| Crystal | Space group | Case | Theory | Remark | E_f [eV per atom] | experiment |
|---|---|---|---|---|---|---|
| SrCaPb | Pnma, no. 62 | - | r²SCAN | - | -0.76 | - |
| Ca₃MgO₄ | Cmmm, no. 65 | - | MACE-MPA-0 (machine-learned potential) | - | -2.96 | - |
| GaNbVO6 | P42nm | - | r2SCAN+U | - | -2.57 | - |
| Rb₂TaNbS₆ | Imm2, no. 44 | - | GGA-PBEsol | - | -1.03 | - |
| TiW₃B₄ | Pmm2, no. 25 | - | PET-OMAD-S (machine-learned potential) | - | -0.64 | - |
| CoRh | Pnma | - | r²SCAN | - | 0.00 | - |
| MgNi₂RhN | P4/mmm, no. 123 | - | r²SCAN | - | -0.20 | - |
| Sc₂Mg₂Ag₂AuTl | P-4m2, no. 115 | - | r²SCAN | - | -0.41 | - |
| MnInF4 | P-1 | - | r2SCAN+U | - | -2.68 | - |
| CsAg₅Te₃ | P4₂/mnm, no. 136 | - | r2SCAN+rVV10 | - | -0.35 | - |
| Pd₄S (tetrapalladium sulfide) | P-42₁c, no. 114 | - | r²SCAN | - | -0.22 | formation enthalpy -67 kJ/mol (298 K) |
| Cs₂BaI₂Cl₂ | I4/mmm, no. 139 | - | r2SCAN+rVV10 | - | -2.23 | - |
| X2-YSO | - | - | r²SCAN | - | -3.66 | formation enthalpy -2868 kJ/mol (high-temperature drop solution calorimetry) |
| Mn₃Ni | P6₃/mmc, no. 194 | - | r²SCAN | - | -0.12 | - |
| La₃Au | P4/mmm, no. 123 | - | DFT-LDA | doubtful: it includes the strain energy of another functional's geometry | -0.33 | - |
| KAgSeF₆ | P312, no. 149 | - | r²SCAN | - | -1.90 | - |
| Ce0.25La0.75Fe2P2 | I4/mmm | random alloy | r²SCAN | - | -0.91 | - |
| ScCu₄Cd | F-43m, no. 216 | - | PET-OMAD-S (machine-learned potential) | - | -0.26 | - |
| TaRh3 | P63/mmc | - | HSE | - | -0.76 | - |
| Th₂N₂Te | I4/mmm, no. 139 | - | r²SCAN | - | -2.08 | - |
| Hg3SSe2 | C2/c | - | r2SCAN+rVV10 | - | -0.23 | - |
| C₁₀H₁₄F₆N₂O₄V₂ | P-1, no. 2 | - | r2SCAN+rVV10 | - | -1.01 | - |
| NiPtAg₄Cu₁₀ | Pm, no. 6 | - | OFR2 | doubtful: it includes the strain energy of another functional's geometry | 0.08 | - |
| Sb2SiTe4 | R-3m | - | r2SCAN+rVV10 | - | -0.02 | - |
| Cu2GeTeSe2 | Cmc21 | - | HSE06+D3 | - | -0.23 | - |
| LaNi2In | P63/mmc | - | PET-OMat-S (machine-learned potential) | - | -0.38 | - |
| Ni₄Cu₄Zn | I4/mmm, no. 139 | - | PET-OMat-S (machine-learned potential) | - | -0.04 | - |
| Ti₄GeC₂Sb | P-6m2, no. 187 | - | OFR2 | - | -0.84 | - |
| Sc₆Sb₅Te | C2/m, no. 12 | - | r2SCAN+rVV10 | - | -1.19 | - |
| LiLuF₄ (LLF) | I4₁/a, no. 88 | - | PBE0 | - | -3.89 | - |
| Ag₂BrI | P4₂cm, no. 101 | - | DFT-LDA | doubtful: it includes the strain energy of another functional's geometry | -0.33 | - |
| ScSiGeTaO₈ | I-4m2, no. 119 | - | GGA-PBEsol | - | -2.76 | - |